compound & symmetry & case & measured & method & remark & result \\
\hline
tetragonal Cd3HgS4 & P-4m2, #115 & P on the S site (next to 4 Cd), site fraction 1/16 & - & HSE06 & - & theoretical max. energy gap near E_F 1.216 eV; theoretical E_gap (HOMO-LUMO) 0.000 eV \\
AlGe19Si4 & P1 & - & - & HSE06 & - & theoretical max. energy gap near E_F 0.608 eV; theoretical E_gap (HOMO-LUMO) 0.000 eV \\
AlOCl & - & sheet & - & HLE17 & - & theoretical max. energy gap near E_F 5.199 eV; theoretical E_gap (HOMO-LUMO) 5.199 eV \\
orthorhombic Ag2HgSnSe4 & Pmn2_1, #31 & - & - & HSE06 & - & theoretical max. energy gap near E_F 0.432 eV; theoretical E_gap (HOMO-LUMO) 0.432 eV \\
monoclinic K2YSbTe4 & P2/m, #10 & I on the Te site (next to 2 Sb and 1 Y), site fraction 1/16 & - & r2SCAN & - & theoretical max. energy gap near E_F 1.310 eV; theoretical E_gap (HOMO-LUMO) 0.000 eV \\
cubic spinel cadmium indate & - & Bi on the In site, site fraction 1/8 & - & PBEsol & - & theoretical max. energy gap near E_F 0.573 eV; theoretical E_gap (HOMO-LUMO) 0.573 eV \\
tetragonal CuZn2AlS4 & I-42m, #121 & - & - & PBEsol & - & theoretical max. energy gap near E_F 1.699 eV; theoretical E_gap (HOMO-LUMO) 1.699 eV \\
rhombohedral thorium(IV) nitride (Th3N4) & R-3m, #166 & La on the Th site (4-fold site), site fraction 1/21 & undoped Th3N4 (R-3m): band gap = 1.7 eV & MS-PBEl & - & theoretical max. energy gap near E_F 1.673 eV; theoretical E_gap (HOMO-LUMO) 0.000 eV \\
orthorhombic Ca2Ga2O5 & Ima2, #46 & Lu on the Ca site, doped with 25% lutetium & - & TM & - & theoretical max. energy gap near E_F 2.256 eV; theoretical E_gap (HOMO-LUMO) 0.000 eV \\
monoclinic Y2ZnGeN4 & Pm, #6 & S on the N site (next to 2 Ge), site fraction 1/16 & - & PBEsol & - & theoretical max. energy gap near E_F 0.622 eV; theoretical E_gap (HOMO-LUMO) 0.000 eV \\
Sn3GeS4Se4 & - & two-dimensional crystal & - & HISS & - & theoretical max. energy gap near E_F 1.570 eV; theoretical E_gap (HOMO-LUMO) 1.570 eV \\
orthorhombic Si2CN4 & Aea2, #41 & Ge on the C site, site fraction 1/4 & - & HSE06 & - & theoretical max. energy gap near E_F 4.316 eV; theoretical E_gap (HOMO-LUMO) 4.316 eV \\
Pb4S3Te & Amm2 & - & - & HSE06 & - & theoretical max. energy gap near E_F 0.853 eV; theoretical E_gap (HOMO-LUMO) 0.853 eV \\
SrReO3 & C2/m & Nb substituting for Re, 1 in 6 & - & r2SCAN & - & theoretical max. energy gap near E_F 0.828 eV; theoretical E_gap (HOMO-LUMO) 0.828 eV \\
rhombohedral LaY3O6 & R3, #146 & neutral Y vacancy (site 1 of 3), simulation box of 30 atoms & - & HSE06 & - & theoretical max. energy gap near E_F 3.871 eV; theoretical E_gap (HOMO-LUMO) 0.275 eV; total magnetization of the cell 3 μB; largest single-site spin moment (m_max) 0.683 μB \\
rutile (titanium dioxide) & - & Re on the Ti site, site fraction 1/16 & undoped TiO2 (rutile, P42/mnm): band gap = 3.1 eV (nominal reported gap) & HSE06 & doubtful & theoretical max. energy gap near E_F 1.739 eV \\
geikielite (magnesium titanate) & R-3, #148 & Ta on the Mg site, site fraction 1/14 & undoped MgTiO3 (geikielite, R-3): band gap = 3.7 eV & r2SCAN & - & theoretical max. energy gap near E_F 3.459 eV; theoretical E_gap (HOMO-LUMO) 0.429 eV \\
orthorhombic Cs2PdS2 & Immm, #71 & - & - & HSE06 & - & theoretical max. energy gap near E_F 2.230 eV; theoretical E_gap (HOMO-LUMO) 2.230 eV \\
orthorhombic GaSI & Pmn2_1, #31 & neutral S vacancy, simulation box of 36 atoms & - & HSE06+D3(BJ) & - & theoretical max. energy gap near E_F 0.827 eV; theoretical E_gap (HOMO-LUMO) 0.610 eV \\
monoclinic In2AlP2As & Cm, #8 & neutral O interstitial defect, simulation box of 36 atoms & - & HSE06 & - & theoretical max. energy gap near E_F 1.765 eV; theoretical E_gap (HOMO-LUMO) 1.765 eV \\
SrSnGeO5 & C2/c & - & - & sX-LDA & - & theoretical max. energy gap near E_F 4.150 eV; theoretical E_gap (HOMO-LUMO) 4.150 eV \\
Cu2CdSnTe4 & I-42m & Fe substituting for Cu, 12.5% Fe & - & HSE06 & doubtful & theoretical max. energy gap near E_F 0.501 eV \\
MgCu2SiS4 & Pmn21 & Te substituting for Mg, 1 in 4 & undoped MgCu2SiS4 (Pmn21): optical gap = 3.2 eV (at an unstated temperature, by diffuse reflectance) & AM05 & - & theoretical max. energy gap near E_F 1.016 eV; theoretical E_gap (HOMO-LUMO) 1.016 eV \\
monoclinic ErH2O2Cl & P2_1/m, #11 & Lu on the Er site, site fraction 1/4 & - & PBEsol & - & theoretical max. energy gap near E_F 0.704 eV; theoretical E_gap (HOMO-LUMO) 0.704 eV \\